First-principles data

r²SCAN gives Zr4RhCu intermetallic [P4/mmm] a net magnetic moment μ of 0.00 Bohr magnetons per atom.
r²SCAN gives NaBa2Nb5O15 [P4bm] a net magnetic moment μ of 0.00 Bohr magnetons per atom.
r²SCAN gives the nickel iridium silicide NiIr3Si2 [Pmc21] a net magnetic moment μ of 0.00 Bohr magnetons per atom.
r2SCAN+U predicts that V4O7F5 [C2] has a net magnetic moment μ of 0.06 Bohr magnetons per atom.
r2SCAN+U predicts that the copper cadmium chromium oxide CuCdCr4O8 [I-4m2] has a net magnetic moment μ of 0.00 Bohr magnetons per atom.
r²SCAN predicts that the sodium strontium gadolinium fluoride Na2SrGdF8 [I-4m2] has a net magnetic moment μ of 0.50 Bohr magnetons per atom.
HSE predicts that In2GeSe [I-42d] has a net magnetic moment μ of 0.00 Bohr magnetons per atom.
r2SCAN+U gives the cesium sodium cobalt fluoride Cs2NaCoF6 [C2/m] a net magnetic moment μ of 0.40 Bohr magnetons per atom.
r²SCAN gives Fe6Co intermetallic [I4/mmm] a net magnetic moment μ of 2.53 Bohr magnetons per atom.
r2SCAN+U+rVV10 predicts that Fe2HCl6 [P-1] has a net magnetic moment μ of 0.11 Bohr magnetons per atom.
r²SCAN predicts that the uranium copper phosphide UCuP2 [I4/mmm] (biaxially strained by +3% in the (001) plane) has a net magnetic moment μ of 0.48 Bohr magnetons per atom. In the lab, UCuP2 (I4/mmm) shows a net moment of 0.245 μB/atom (by magnetic measurements, on a single crystal).
r2SCAN+U predicts that the silver chromium fluoride Ag5Cr2F12 [C2/m] has a net magnetic moment μ of 0.00 Bohr magnetons per atom.
r²SCAN predicts that the manganese iron boride MnFeB [Pnma] has a net magnetic moment μ of 1.54 Bohr magnetons per atom.
r²SCAN predicts that the uranium cobalt germanide UCo2Ge2 [I4/mmm] has a net magnetic moment μ of 0.06 Bohr magnetons per atom.
r²SCAN gives RhBe2Al intermetallic [Fm-3m] a net magnetic moment μ of 0.00 Bohr magnetons per atom.
GGA-PBEsol predicts that CoPt12Ni3 intermetallic [P4/mmm] has a net magnetic moment μ of 0.36 Bohr magnetons per atom.
r²SCAN predicts that Eu3NbO7 [P-1] has a net magnetic moment μ of 1.64 Bohr magnetons per atom.
r²SCAN predicts that ZnBeGe2N4 [I-4] has a net magnetic moment μ of 0.00 Bohr magnetons per atom.
r²SCAN gives the titanium molybdenum sulfide TiMo2S4 [C2/m] a net magnetic moment μ of 0.00 Bohr magnetons per atom.
r²SCAN gives Ga4As3N [P-43m] a net magnetic moment μ of 0.00 Bohr magnetons per atom.
MS0 predicts that Co5Ga intermetallic [Cmmm] (ferromagnetic configuration) has a net magnetic moment μ of 1.22 Bohr magnetons per atom.
GGA-PBEsol predicts that Y3FeGa5 intermetallic [P-62m] has a net magnetic moment μ of 0.14 Bohr magnetons per atom.
r²SCAN predicts that the iron germanide Fe3Ge [Pm-3n] has a net magnetic moment μ of 2.00 Bohr magnetons per atom. Experiment gives Fe3Ge (hexagonal DO19, P63/mmc) a saturation moment per atom of 1.637 μB (5 K, VSM magnetometry).
r2SCAN+rVV10 predicts that ordered CdTe0.5S0.5 [P3m1] has a net magnetic moment μ of 0.00 Bohr magnetons per atom.